Computed values

compound	symmetry	system	method	result	lab value
hcp scandium	P6_3/mmc, No. 194	-	PBE	density of states within about 0.2 eV of the Fermi energy 1.916 states/eV per atom; average vF 2.439 10⁵ m/s; isotropically averaged Drude plasma energy 3.955 eV; ab-plane unscreened plasma frequency 3.210 eV; ħω_p,c 5.129 eV; (ρλ)_avg over directions 8.640 10⁻¹⁶ Ω m²	-
tetragonal Cd7Te6Br2	P-4m2, No. 115	-	r²SCAN+rVV10	computed monolayer Eg,dir − Eg 0.00 eV; monolayer ionization potential 6.29 eV; work function difference ΔΦ between the two faces of a free-standing layer 0.00 eV; computed bandgap difference ΔEg (isolated layer minus bulk crystal) 0.20 eV; net magnetic moment per unit area of a freestanding monolayer 0 μB per nm²	-
LaTiN2	P4/nmm	-	r2SCAN	net magnetization 0.0 μB per atom	-
RbNaCu2O4	P-1	-	r²SCAN+rVV10	mass density 4.26 g cm⁻³; E_hull (compound itself excluded from the hull) 38 meV/atom; atomization energy per atom 3.84 eV per atom	-
SnGeSeTe	Pm	sheet, 3 layers	rev-vdW-DF2	cleavage energy Ecl 0.5 J/m²	-
monoclinic TaO2F (tantalum dioxyfluoride)	Cc, No. 9	-	HSE06	computed smallest valence-to-conduction band separation at the same k-point 4.80 eV	TaO2F (perovskite-type with empty A site, Pm-3m): band gap = 4.1 eV (powder, diffuse reflectance)
LiMo2NS3	Pm	-	r²SCAN+rVV10	heat of formation -1.0 eV per atom	-
orthorhombic KCaO8	Iba2, No. 45	-	r2SCAN	mass density 2.05 g cm⁻³; E_hull (compound itself excluded from the hull) 126 meV/atom; atomization energy per atom 3.38 eV per atom	-